DFT results

[r²SCAN] Y2ZnIn3 in Fmmm: yttrium 4d density of states at the Fermi energy per eV per yttrium atom = 0.82, zinc 3d density of states at the Fermi energy per eV per zinc atom = 0.011, indium 5s density of states at the Fermi energy per eV per indium atom = 0.015, indium 5p density of states at the Fermi energy per eV per indium atom = 0.23
[PET-OMat-S (machine-learned potential)] ZrTi2C3 in I4/mmm, B substituting for C (next to 2 Ti and 4 Zr), 1 in 15: substitutional energy = 1.30 eV
[r2SCAN+rVV10] Cmcm KCuO2(010) on I-42d CuGaSe2(101), fit 2: work of separation (WoS) = 0.156 J m⁻², shortest distance across the interface = 3.29 angstrom, interface dipole potential = -0.924 eV
[r²SCAN] Ni4ZnB in Immm: average Bader charge of Ni = -0.03 e, average Bader charge of Zn = 0.27 e, average Bader charge of B = -0.14 e
[r²SCAN] PdSbSe in P213: real part ε1 of the complex permittivity for 633 nm light = 2.1, optical dielectric constant (imaginary part, 633 nm) = 15
[r²SCAN] Cu2O(SO4) (copper oxysulfate) in Pnnm: modulus of rigidity = 24.7 GPa, modulus of elasticity in tension = 65.1 GPa, Poisson ratio (ν) = 0.32, crystallographic density Dx = 3.86 g/cm3, bulk modulus under hydrostatic loading = 55.4 GPa, A^U = 1.6; vs measured: Cu2O(SO4) (dolerophanite, C2/m): density = 4.171 g/cm³ (298 K, X-ray diffraction)
[r²SCAN] La3IrIn3Sn2 in P-62m: length of lattice vector a = 7.778 angstrom, cell length c = 4.607 angstrom
[r²SCAN] TaNb2Sn in Ama2: real part ε1 of the complex permittivity for 633 nm light = 1.6, optical dielectric constant (imaginary part, 633 nm) = 26
[r²SCAN] Ca3NiSi2 in Pnma: electric field gradient Vzz at Ni = -2.75 ×10²¹ V/m², quadrupole asymmetry parameter for nickel = 0.89, size of the Ni NMR quadrupolar coupling CQ = 10.8 MHz, highest-frequency Ni NQR line = 6.07 MHz
[r²SCAN] Zr3BTe in Cmcm: elastic modulus c11 = 231 GPa, elastic modulus c12 = 82.5 GPa, elastic modulus c13 = 73.7 GPa, elastic modulus c22 = 155 GPa, elastic modulus c23 = 87.6 GPa, elastic modulus c33 = 249 GPa
[HSE06] Al2BiSbO8 in Cmmm (remark: without LO-TO splitting): highest optical phonon frequency at Γ = 794 1/cm
[r²SCAN] V2Cr3 in I4/mmm: average volume of vanadium atoms by Bader partitioning = 11.6 Å3, average volume of chromium atoms by Bader partitioning = 13.5 Å3
[r2SCAN+rVV10] Ba2Pd2SbAs in P-6m2: plasma frequency = 4.23 eV, rms band velocity at the Fermi level = 5.05 ×10⁵ m/s, product of electrical resistivity ρ and carrier mean free path λ = 18.3 ×10⁻¹⁶ Ω m², minimum plasma frequency = 0.79 eV, ħω_p (max) = 5.14 eV, best-axis ρλ = 12.6 ×10⁻¹⁶ Ω m²
[HSE06] KLiZrS3 in Cmcm: total magnetic moment per atom = 0.00 μ_B/atom
[r²SCAN] CaFe2O4-type BaLa2O4: average self-force constant of Ba = 92 N/m, average self-force constant of La = 192 N/m, average self-force constant of O = 95 N/m
[OFR2] Ag8SiS6 in Pna21 (remark: it relaxed far from the starting structure): length of lattice vector a = 14.941 angstrom, unit-cell parameter b = 7.380 angstrom, cell length c = 10.469 angstrom; vs measured: a = 15.058, b = 7.436, c = 10.541 Å (298 K, powder XRD, on the paper's own axes)
[r2SCAN+U] Ca2AlCrO5 in Ima2, T/K = 300: cutoff frequency for 50% of the phonon heat transport in 100 nm grains = 103 1/cm, cutoff frequency for 90% of the phonon heat transport in 100 nm grains = 409 1/cm
[r²SCAN] Pd3CuBe2 in P4/mmm: reflectivity for light of wavelength 450 nm = 55 %, reflectivity for light of wavelength 550 nm = 56 %, reflectivity for light of wavelength 633 nm = 63 %, reflectivity for light of wavelength 650 nm = 64 %
[HSE06+BSE] C6H2F4O2 in P2_1/c: electron–hole binding energy of the lowest direct excitonic state = 1.530 eV, RI at 589 nm (incl. excitons) = 1.726
[r²SCAN] TaPtGa in P6_3/mmc: 5d orbital population per Ta atom (occupied states) = 3.9, Ta 5d-band center vs. EF (occupied states) = -2.97 eV, 5d orbital population per Pt atom (occupied states) = 8.8, Pt 5d-band center vs. EF (occupied states) = -4.43 eV, 4s orbital population per Ga atom (occupied states) = 1.1, Ga 4s-band center vs. EF (occupied states) = -7.93 eV
[r²SCAN] HoTl3 in Pm-3m: reflectivity for light of wavelength 450 nm = 65 %, reflectivity for light of wavelength 550 nm = 73 %, reflectivity for light of wavelength 633 nm = 77 %, reflectivity for light of wavelength 650 nm = 76 %
[HSE06] CsTlNbCl6 in C2/c: max. abs. magnetic moment per Nb atom (within atomic spheres) = 0.64 μ_B
[r2SCAN+rVV10 with HSE06 band edges] InGa2Te3 in C2/m, Ga-site vacancy (V_Ga), lattice site 4i, frac. coords [0.24, 0, 0.29] (remark: further charges may be stable): no-phonon line energy for hole trapping by the defect in charge state -2 = 1.42 eV, reorganisation energy λ for hole capture by a centre of charge -2 = 0.39 eV, average phonon energy for hole capture in charge state -2 = 9 meV, lower bound on the HR factor for hole capture at charge -2 = 43.9, ΔEb (classical, nonradiative hole capture, q = -2) = 0.68 eV, emission maximum assuming radiative hole capture by a center of charge -2 = 1.03 eV
[r²SCAN] La2N2Se in C2/c, T/K = 300: lattice thermal conductivity = 3.2 W/m-K, κ_lat without phonon-isotope scattering = 3.2 W/m-K, lattice contribution to the thermal conductivity with 100 nm grains = 2.4 W/m-K, lattice contribution to the thermal diffusivity = 1.8 mm²/s, CV per unit volume = 1.76 MJ/(m³ K), heat-capacity-weighted relative anharmonic linewidth (% of phonon frequency) = 2.0